Calculated properties

DFT (PBEsol) gives orthorhombic TiRhPdCu (space group Pmmm, #47) a V/N of 13.5 A^3/atom.
Experimentally, CrB2 (P6/mmm) has a volume of 7.82 Å³/atom (diffraction). DFT (PBEsol) gives CrB2 (space group R-3m) a V/N of 7.7 A^3/atom.
DFT-LDA predicts that FePd (space group I41/amd) (+1% biaxial strain in the (001) plane) has a V/N of 12.9 A^3/atom.
rev-vdW-DF2 gives hexagonal Nb4B2SnTe (space group P-6m2, #187) (uniaxially strained by +2.4% along [11-20]) a V/N of 16.7 A^3/atom.
r2SCAN meta-GGA predicts that RbK3O2 (space group P-4m2) has a V/N of 22.6 A^3/atom.
r2SCAN meta-GGA predicts that tetragonal Rb2PbP4O12 (space group I-4, #82) has a V/N of 15.8 A^3/atom.
HSE06 hybrid DFT predicts that TaPt (space group Pmma) has a V/N of 16.1 A^3/atom.
MACE-MPA-0 (machine-learned potential) predicts that LaAl (space group P63/mmc) has a V/N of 26.0 A^3/atom.